crystal & space group & case & theory & remark & result & measured \\
\hline
RbY(NH2)4 & C2/c & - & DFT (r2SCAN) & - & electron effective mass for density of states calculations 0.48 m₀; effective density of states at the conduction band edge at 300 K 8.4e+18 per cm³; CB1–CB2 separation 1.40 eV; m_h 6.3 m₀; m_h* (DOS) 13 m₀; effective density of states for holes at T = 300 K 1.2e+21 per cm³ & - \\
Y3Ru2Au & P4/mmm & (110) surface, 4.8 Å film & hybrid DFT (HSE06) & doubtful: it includes the strain energy of another functional's geometry & E_surf 1.31 J m⁻² & - \\
SeO2 & P212121 & - & r2SCAN+rVV10 & - & atomic volume 14.4 Å3/atom & SeO2 (P42/mbc): volume 14.65 Å³/atom (173 K, diffraction) \\
ZrRuIr2 & P4/mmm & - & DFT (r2SCAN) & - & ε_1 at 633 nm -6.5; imaginary part of the dielectric function at 633 nm 23 & - \\
IrRe3 & Pm-3m & - & DFT (r2SCAN) & - & polycrystalline shear modulus in the Voigt-Reuss-Hill approximation 216.8 GPa; modulus of elasticity (Hill average) 551.0 GPa; C11 586.0 GPa; C12 306.8 GPa; C44 291.3 GPa; Voigt-Reuss-Hill Poisson ratio ν_VRH 0.270 & - \\
Ti4AuZnN2 & P-6m2 & - & DFT (r2SCAN) & - & average Bader volume of Ti 9.8 Å3; average Bader volume of Au 23.1 Å3; average Bader volume of Zn 20.6 Å3; average Bader volume of N 11.3 Å3 & - \\
NbGa & Cmcm & - & DFT (r2SCAN) & - & density of states N(E) averaged over approximately E_F ± 0.2 eV 0.250 states/eV per atom; Fermi velocity averaged over the Fermi surface 4.346 10⁵ m/s & - \\
C5H6F6O2 & P1 & - & r2SCAN+rVV10 & - & CBM effective mass 1.20 m₀ & - \\
Au4NiCd & P4/mmm & - & DFT (r2SCAN) & - & density of states N(E) averaged over approximately E_F ± 0.2 eV 0.378 states/eV per atom & - \\
Sc3PdGaAl2Ge2 & Amm2 & - & DFT (r2SCAN) & - & CIELAB lightness L* 77; CIELAB a* (+ red, − green) -1; CIELAB b* 1; C* value in CIELAB color space 2 & - \\
CsMgCrCl6 & P312 & - & r2SCAN+U+rVV10 & - & magnetization 0.13 T & - \\
C15 YAl2(110) surface & - & - & DFT (r2SCAN) & - & work function Φ 3.94 eV & - \\
MnAu2 & I4/mmm & - & DFT (r2SCAN) & - & Mn 3d orbital occupancy per atom 5.5; centroid of the occupied Mn 3d PDOS (E_F = 0) -3.18 eV; Au 5d orbital occupancy per atom 9.7; centroid of the occupied Au 5d PDOS (E_F = 0) -4.71 eV & - \\
Yb2TeO6 & P321 & - & DFT (r2SCAN) & - & net magnetization 0.22 Bohr magnetons per atom & - \\
RhAu3Cu4 & I4/mmm & - & PBEsol+DMFT & - & largest persistent d-electron local moment in the paramagnet 0.097 Bohr magnetons; largest instantaneous d-electron local moment 1.117 Bohr magnetons; quasiparticle mass enhancement 1.107 & - \\
P4_2/n Nb3Si(110)/Fm-3m Cu(110) interface, fit 2 & - & - & r2SCAN+rVV10 & - & work of interfacial separation 3.98 J m⁻²; shortest film–substrate distance 2.56 Å; ΔΦ (Nb3Si relative to Cu) 0.0540 eV & - \\